DFT results

Formula	Symmetry	experiment	Method	Result
BiCa3N	P63/mmc, hexagonal	-	r2SCAN+rVV10	V_zz(Ca) 3.54 ×10²¹ V/m²; Ca quadrupolar asymmetry parameter η_Q 0.05; magnitude of the Ca quadrupole coupling constant 3.50 MHz; max. NQR freq. (Ca) 0.749 MHz; V_zz(Bi) 22.5 ×10²¹ V/m²; Bi quadrupolar asymmetry parameter η_Q 0.00
BiNa3Cl6	R-3, rhombohedral	-	r2SCAN+rVV10	V_zz(Bi) -5.85 ×10²¹ V/m²; Bi quadrupolar asymmetry parameter η_Q 0.00; magnitude of the Bi quadrupole coupling constant 59.7 MHz; max. NQR freq. (Bi) 9.95 MHz; V_zz(Cl) 9.16 ×10²¹ V/m²; Cl quadrupolar asymmetry parameter η_Q 0.10
VSn2KF8	P-1, triclinic	-	r2SCAN+U+rVV10	V_zz(V) -6.23 ×10²¹ V/m²; V quadrupolar asymmetry parameter η_Q 0.98; magnitude of the V quadrupole coupling constant 7.84 MHz; max. NQR freq. (V) 1.51 MHz
ordered SrSe0.5S0.5	R-3m, rhombohedral	-	r2SCAN+rVV10	V_zz(S) -0.52 ×10²¹ V/m²; S quadrupolar asymmetry parameter η_Q 0.00; magnitude of the S quadrupole coupling constant 0.869 MHz; max. NQR freq. (S) 0.435 MHz
Nb6EuK2F18	R-3, rhombohedral	-	DFT (r2SCAN)	V_zz(K) 0.92 ×10²¹ V/m²; K quadrupolar asymmetry parameter η_Q 0.00; magnitude of the K quadrupole coupling constant 1.34 MHz; max. NQR freq. (K) 0.668 MHz; V_zz(Eu) -0.94 ×10²¹ V/m²; Eu quadrupolar asymmetry parameter η_Q 0.00
AlTc2Zr3	P4/mmm, tetragonal	-	DFT (r2SCAN)	V_zz(Tc) 0.50 ×10²¹ V/m²; Tc quadrupolar asymmetry parameter η_Q 0.00; magnitude of the Tc quadrupole coupling constant 1.57 MHz; max. NQR freq. (Tc) 0.262 MHz; V_zz(Al) -0.47 ×10²¹ V/m²; Al quadrupolar asymmetry parameter η_Q 0.00
Bi2RhSc6	P-62m, hexagonal	-	DFT (r2SCAN)	V_zz(Rh) 10.1 ×10²¹ V/m²; Rh quadrupolar asymmetry parameter η_Q 0.00; V_zz(Bi) -1.63 ×10²¹ V/m²; Bi quadrupolar asymmetry parameter η_Q 0.00; magnitude of the Bi quadrupole coupling constant 16.6 MHz; max. NQR freq. (Bi) 2.77 MHz
Y6ScIn5	Immm	-	DFT (r2SCAN)	V_zz(Sc) 1.01 ×10²¹ V/m²; Sc quadrupolar asymmetry parameter η_Q 0.75; magnitude of the Sc quadrupole coupling constant 5.35 MHz; max. NQR freq. (Sc) 1.08 MHz
CaRhZnSi2	I-4m2	-	DFT (r2SCAN)	V_zz(Ca) 0.01 ×10²¹ V/m²; V_zz(Rh) -2.36 ×10²¹ V/m²; Rh quadrupolar asymmetry parameter η_Q 0.00; V_zz(Zn) 0.34 ×10²¹ V/m²; Zn quadrupolar asymmetry parameter η_Q 0.00; magnitude of the Zn quadrupole coupling constant 0.995 MHz
tantalum monophosphide (TaP)	I41md, tetragonal	field gradient asymmetry = 0.423 (for Ta, at 4.2 K, by nuclear quadrupole resonance, on a powder)	DFT (r2SCAN)	V_zz(Ta) -3.11 ×10²¹ V/m²; Ta quadrupolar asymmetry parameter η_Q 0.02; magnitude of the Ta quadrupole coupling constant 239 MHz; max. NQR freq. (Ta) 51.1 MHz; V_zz(P) 0.90 ×10²¹ V/m²; P quadrupolar asymmetry parameter η_Q 0.06
Ga2Pt4MgY	R-3m, rhombohedral	-	DFT (r2SCAN)	V_zz(Ga) 7.13 ×10²¹ V/m²; Ga quadrupolar asymmetry parameter η_Q 0.00; magnitude of the Ga quadrupole coupling constant 29.5 MHz; max. NQR freq. (Ga) 14.7 MHz
Bi2ZnPd9	P4/mmm, tetragonal	-	DFT (r2SCAN)	V_zz(Zn) 0.69 ×10²¹ V/m²; Zn quadrupolar asymmetry parameter η_Q 0.00; magnitude of the Zn quadrupole coupling constant 2.05 MHz; max. NQR freq. (Zn) 0.615 MHz; V_zz(Bi) 3.35 ×10²¹ V/m²; Bi quadrupolar asymmetry parameter η_Q 0.00
2H-AgCoO2	P63/mmc	-	r2SCAN+U	V_zz(Ag) -16.3 ×10²¹ V/m²; Ag quadrupolar asymmetry parameter η_Q 0.00; V_zz(Co) -0.23 ×10²¹ V/m²; Co quadrupolar asymmetry parameter η_Q 0.00; magnitude of the Co quadrupole coupling constant 2.35 MHz; max. NQR freq. (Co) 0.503 MHz
BaSnSb2	I4/mcm	-	r2SCAN+rVV10	V_zz(Sb) -37.8 ×10²¹ V/m²; Sb quadrupolar asymmetry parameter η_Q 0.43; magnitude of the Sb quadrupole coupling constant 496 MHz; max. NQR freq. (Sb) 144 MHz
RuMnNbTa	P4mm, tetragonal	-	DFT (r2SCAN)	V_zz(Ta) -1.35 ×10²¹ V/m²; Ta quadrupolar asymmetry parameter η_Q 0.00; magnitude of the Ta quadrupole coupling constant 104 MHz; max. NQR freq. (Ta) 22.2 MHz; V_zz(Nb) 0.08 ×10²¹ V/m²; Nb quadrupolar asymmetry parameter η_Q 0.00
Bi4GeTe6S	P-3m1, trigonal	-	r2SCAN+rVV10	V_zz(Ge) 0.62 ×10²¹ V/m²; Ge quadrupolar asymmetry parameter η_Q 0.00; magnitude of the Ge quadrupole coupling constant 2.93 MHz; max. NQR freq. (Ge) 0.488 MHz; V_zz(S) -0.34 ×10²¹ V/m²; S quadrupolar asymmetry parameter η_Q 0.00
ordered BaIn0.5Ga0.5	P4/mmm, tetragonal	-	DFT (r2SCAN)	V_zz(Ba) 0.31 ×10²¹ V/m²; Ba quadrupolar asymmetry parameter η_Q 0.00; magnitude of the Ba quadrupole coupling constant 1.80 MHz; max. NQR freq. (Ba) 0.898 MHz; In quadrupolar asymmetry parameter η_Q 0.00
Cu2CdSe2O6Cl2	C2/c, monoclinic	-	r2SCAN+U	V_zz(Se) -35.7 ×10²¹ V/m²; Se quadrupolar asymmetry parameter η_Q 0.11; V_zz(Cl) -5.17 ×10²¹ V/m²; Cl quadrupolar asymmetry parameter η_Q 0.28; magnitude of the Cl quadrupole coupling constant 10.2 MHz; max. NQR freq. (Cl) 5.17 MHz
Nb2BaLiO6F	I-4m2, tetragonal	-	DFT (r2SCAN)	V_zz(Li) 0.21 ×10²¹ V/m²; Li quadrupolar asymmetry parameter η_Q 0.00; magnitude of the Li quadrupole coupling constant 0.199 MHz; max. NQR freq. (Li) 0.099 MHz; V_zz(Ba) -4.61 ×10²¹ V/m²; Ba quadrupolar asymmetry parameter η_Q 0.00
B33 NiHf	Cmcm, orthorhombic	-	DFT (r2SCAN)	V_zz(Hf) -4.43 ×10²¹ V/m²; Hf quadrupolar asymmetry parameter η_Q 0.71; magnitude of the Hf quadrupole coupling constant 361 MHz; max. NQR freq. (Hf) 73.2 MHz; V_zz(Ni) 5.16 ×10²¹ V/m²; Ni quadrupolar asymmetry parameter η_Q 0.41
CmMnPO	P4/nmm, tetragonal	-	DFT (r2SCAN)	V_zz(Mn) 2.97 ×10²¹ V/m²; Mn quadrupolar asymmetry parameter η_Q 0.13; magnitude of the Mn quadrupole coupling constant 23.7 MHz; max. NQR freq. (Mn) 7.08 MHz; V_zz(P) -1.87 ×10²¹ V/m²; P quadrupolar asymmetry parameter η_Q 0.11
ZnEuCsSe3	Cmcm, orthorhombic	-	r2SCAN+rVV10	V_zz(Cs) 4.69 ×10²¹ V/m²; Cs quadrupolar asymmetry parameter η_Q 0.67; magnitude of the Cs quadrupole coupling constant 0.389 MHz; max. NQR freq. (Cs) 0.079 MHz; V_zz(Zn) -3.73 ×10²¹ V/m²; Zn quadrupolar asymmetry parameter η_Q 0.10
CsMg4BiSb2	P4/mmm	-	r2SCAN+rVV10	V_zz(Cs) -0.31 ×10²¹ V/m²; Cs quadrupolar asymmetry parameter η_Q 0.00; magnitude of the Cs quadrupole coupling constant 0.026 MHz; max. NQR freq. (Cs) 0.006 MHz; V_zz(Mg) -1.78 ×10²¹ V/m²; Mg quadrupolar asymmetry parameter η_Q 0.32
mercuric selenide (HgSe)	Pm-3n, cubic	-	r2SCAN+rVV10	V_zz(Se) 6.71 ×10²¹ V/m²; Se quadrupolar asymmetry parameter η_Q 0.00